Calculated properties

r2SCAN gives Rh3InN (Pm-3m) (remark: the magnetic order is undecided) a max. atomic moment of 0.16 μB, a μ_0M_s of 0.11 T, a spin polarization ratio at the Fermi energy (absolute value) of 3 % and an energy of the lowest non-ferromagnetic order relative to the ferromagnetic state of 2.2 meV per magnetic atom.
PBE predicts that Cs2NiCl4 (I4/mmm) has a max. atomic moment of 1.35 μB, a μ_0M_s of 0.00 T and an energy of the lowest non-ferromagnetic order relative to the ferromagnetic state of -224 meV per magnetic atom.
r2SCAN gives CrCoRbF6 (F-43m) a max. atomic moment of 2.63 μB and a μ_0M_s of 0.00 T.
r²SCAN+U gives V2CrO5 (Cc) a max. atomic moment of 2.35 μB, a μ_0M_s of 0.00 T and an energy of the lowest non-ferromagnetic order relative to the ferromagnetic state of -12.3 meV per magnetic atom.
r²SCAN+U+rVV10 gives CrFeBr4 (Fdd2) a max. atomic moment of 3.61 μB, a μ_0M_s of 0.00 T and an energy of the lowest non-ferromagnetic order relative to the ferromagnetic state of -17 meV per magnetic atom.
r²SCAN+rVV10 predicts that MnThAsN (P4/nmm) has a max. atomic moment of 3.86 μB, a μ_0M_s of 0.00 T and an energy of the lowest non-ferromagnetic order relative to the ferromagnetic state of -480 meV per magnetic atom.
r2SCAN predicts that Mn2LiF6 (P2_1/c) has a max. atomic moment of 3.76 μB, a μ_0M_s of 1.02 T, a spin polarization ratio at the Fermi energy (absolute value) of 100 % and an energy of the lowest non-ferromagnetic order relative to the ferromagnetic state of 5 meV per magnetic atom.
r²SCAN+U gives titanium(III) oxide chloride (Pmmn) a max. atomic moment of 0.68 μB, a μ_0M_s of 0.00 T and an energy of the lowest non-ferromagnetic order relative to the ferromagnetic state of -9 meV per magnetic atom.
r2SCAN gives V2OF3 (Cmcm) (remark: the magnetic order is undecided) a max. atomic moment of 1.90 μB, a μ_0M_s of 0.84 T, a spin polarization ratio at the Fermi energy (absolute value) of 100 % and an energy of the lowest non-ferromagnetic order relative to the ferromagnetic state of 0.0 meV per magnetic atom.
r2SCAN predicts that elpasolite CuNaRb2F6 has a max. atomic moment of 1.22 μB, a μ_0M_s of 0.00 T and an energy of the lowest non-ferromagnetic order relative to the ferromagnetic state of -3 meV per magnetic atom.
r2SCAN predicts that HgTi (P4/mmm) has a max. atomic moment of 0.95 μB, a μ_0M_s of 0.00 T, a spin polarization ratio at the Fermi energy (absolute value) of 0.0 % and an energy of the lowest non-ferromagnetic order relative to the ferromagnetic state of -4 meV per magnetic atom.
r²SCAN+rVV10 predicts that CrLaTeO6 (P-31c) has a max. atomic moment of 2.39 μB, a μ_0M_s of 0.00 T and an energy of the lowest non-ferromagnetic order relative to the ferromagnetic state of -7 meV per magnetic atom.
r2SCAN gives FeMn5C3 (P2_1) a max. atomic moment of 2.52 μB, a μ_0M_s of 1.92 T, a spin polarization ratio at the Fermi energy (absolute value) of 26 % and an energy of the lowest non-ferromagnetic order relative to the ferromagnetic state of 43 meV per magnetic atom.
r²SCAN+rVV10 gives manganese(II) selenite (Pnma) a max. atomic moment of 4.19 μB, a μ_0M_s of 0.00 T and an energy of the lowest non-ferromagnetic order relative to the ferromagnetic state of -29 meV per magnetic atom. As measured, MnSeO3 (Pnma) has an ordered moment of 4.64 μB (for Mn, 2.6 K, neutron powder diffraction).
r²SCAN+rVV10 predicts that OsThCl (P-3m1) (remark: the magnetic order is undecided) has a max. atomic moment of 0.13 μB, a μ_0M_s of 0.02 T, a spin polarization ratio at the Fermi energy (absolute value) of 25 % and an energy of the lowest non-ferromagnetic order relative to the ferromagnetic state of 0.0 meV per magnetic atom.
r²SCAN+rVV10 gives trirutile-type manganese(II) antimonate a max. atomic moment of 4.06 μB, a μ_0M_s of 0.00 T, a spin polarization ratio at the Fermi energy (absolute value) of 0.0 % and an energy of the lowest non-ferromagnetic order relative to the ferromagnetic state of -8 meV per magnetic atom. In the lab, MnSb2O6 (P321) shows an ordered moment of 4.12 μB (for Mn, 6 K, neutron powder diffraction). In the lab, MnSb2O6 (trigonal chiral layered, P321) shows a saturation moment per atom of 0.5444 μB (powder, in a saturating field, 2.4 K, pulsed-field magnetisation).
r2SCAN predicts that AuEuAs (P6_3/mmc) has a max. atomic moment of 6.87 μB, a μ_0M_s of 1.15 T, a spin polarization ratio at the Fermi energy (absolute value) of 84 % and an energy of the lowest non-ferromagnetic order relative to the ferromagnetic state of 12 meV per magnetic atom. Measurements on it find a saturation moment per atom of 2.253 μB (in a saturating field, along c, 2 K, vibrating sample magnetometry).
PBE gives Fe2MoB4 (Immm) a max. atomic moment of 1.03 μB, a μ_0M_s of 0.00 T, a spin polarization ratio at the Fermi energy (absolute value) of 0.0 % and an energy of the lowest non-ferromagnetic order relative to the ferromagnetic state of -16 meV per magnetic atom.
r2SCAN gives LuFeNi (Imma) a max. atomic moment of 2.65 μB, a μ_0M_s of 0.63 T, a spin polarization ratio at the Fermi energy (absolute value) of 28 % and an energy of the lowest non-ferromagnetic order relative to the ferromagnetic state of 24 meV per magnetic atom.
r2SCAN predicts that CeGdPt (Pnma) has a max. atomic moment of 7.15 μB, a μ_0M_s of 0.00 T, a spin polarization ratio at the Fermi energy (absolute value) of 0.0 % and an energy of the lowest non-ferromagnetic order relative to the ferromagnetic state of -3 meV per magnetic atom.
r²SCAN+rVV10 gives 2H-tantalum(IV) telluride (P6_3/mmc) (remark: the magnetic order is undecided) a max. atomic moment of 0.45 μB and a spin polarization ratio at the Fermi energy (absolute value) of 0.0 %.
r2SCAN predicts that Mn2CuF6 (P321) has a max. atomic moment of 4.23 μB, a μ_0M_s of 0.60 T and an energy of the lowest non-ferromagnetic order relative to the ferromagnetic state of -2.6 meV per magnetic atom.
r2SCAN predicts that Pt2Ni3Th (Cmmm) has a max. atomic moment of 0.54 μB, a μ_0M_s of 0.16 T, a spin polarization ratio at the Fermi energy (absolute value) of 44 % and an energy of the lowest non-ferromagnetic order relative to the ferromagnetic state of 16.1 meV per magnetic atom.
r2SCAN predicts that Co3Zn2Se5 (I-4m2) has a max. atomic moment of 2.30 μB, a μ_0M_s of 0.00 T and an energy of the lowest non-ferromagnetic order relative to the ferromagnetic state of -158.6 meV per magnetic atom.